Values from experiment

SrHg3 (Ni3Sn type, P63/mmc, Z = 2) | experimental | cell volume V 210.9 Å³, or 26.36 Å³ per atom
Pb5(PO4)3Br (apatite, P63/m, Z = 2, powder, X-ray Guinier camera) | experimental | cell volume V 647.2 Å³, or 15.41 Å³ per atom
PdGa (cubic P2_13, P213, Z = 4, single crystal, single-crystal X-ray diffraction) | experimental | cell volume V 117.4 Å³, or 14.67 Å³ per atom
PrB4 (P4/mbm, Z = 4) | experimental | cell volume V 215.5 Å³, or 10.77 Å³ per atom
CdCuH8Cl4O4 (P-1, Z = 1, 299 K, diffraction) | experimental | cell volume V 231.1 Å³, or 12.84 Å³ per atom
YAlSi (Cmcm, 12 atoms per cell, powder XRD refinement) | experimental | cell volume V 234.8 Å³, or 19.57 Å³ per atom
BeS (zinc blende (B3), F-43m, Z = 4, powder, 300 K, energy-dispersive x-ray diffraction) | experimental | cell volume V 115.5 Å³, or 14.44 Å³ per atom
Ca3Al2Si3O12 (Ia-3d, 160 atoms per cell, 298 K, diffraction) | experimental | cell volume V 1664 Å³, or 10.40 Å³ per atom
PrB2Ru3 (P6/mmm, 6 atoms per cell, diffraction) | experimental | cell volume V 80.3 Å³, or 13.38 Å³ per atom
FeRh (B2, Pm-3m, 2 atoms per cell, 295 K, X-ray diffraction) | experimental | cell volume V 26.62 Å³, or 13.31 Å³ per atom
La2Cd17 (P63/mmc, Z = 2, diffraction) | experimental | cell volume V 866.8 Å³, or 22.81 Å³ per atom
Rb2PtCl6 (Fm-3m, 36 atoms per cell, diffraction) | experimental | cell volume V 965 Å³, or 26.81 Å³ per atom
YF3 (Pnma, 16 atoms per cell, diffraction) | experimental | cell volume V 191.2 Å³, or 11.95 Å³ per atom
Mg3BO3F3 (P63/m, 20 atoms per cell, diffraction) | experimental | cell volume V 208.2 Å³, or 10.41 Å³ per atom
CuHIO4 (Pnma, 28 atoms per cell, diffraction) | experimental | cell volume V 345.9 Å³, or 12.35 Å³ per atom
CaCl2O4 (Ccce, 28 atoms per cell, 293 K, diffraction) | experimental | cell volume V 415.4 Å³, or 14.84 Å³ per atom
MoBe2 (hexagonal, P63/mmc, Z = 4) | experimental | cell volume V 124.5 Å³, or 10.37 Å³ per atom
CsH (rock salt, Fm-3m, 8 atoms per cell) | experimental | cell volume V 260.9 Å³, or 32.61 Å³ per atom
CsPbF3 (perovskite, Pm-3m, Z = 1, high-temperature form) | experimental | cell volume V 111.3 Å³, or 22.26 Å³ per atom
TiH2 (fcc, Fm-3m, Z = 4, made under electron beam, 0.4 Mrad/s, X-ray diffraction) | experimental | cell volume V 87.94 Å³, or 7.33 Å³ per atom
Mn3O4 (I41/amd, 28 atoms per cell, 10 K, neutron powder diffraction) | experimental | cell volume V 312.4 Å³, or 11.16 Å³ per atom
C5H2Cl3N (C2/c, 88 atoms per cell, 100 K, diffraction) | experimental | cell volume V 1296 Å³, or 14.72 Å³ per atom
Cs2SnP2Se6 (P21/c, Z = 4, 293 K, diffraction) | experimental | cell volume V 1450 Å³, or 32.97 Å³ per atom
P3Pb5ClO12 (P63/m, Z = 2, diffraction) | experimental | cell volume V 633.6 Å³, or 15.09 Å³ per atom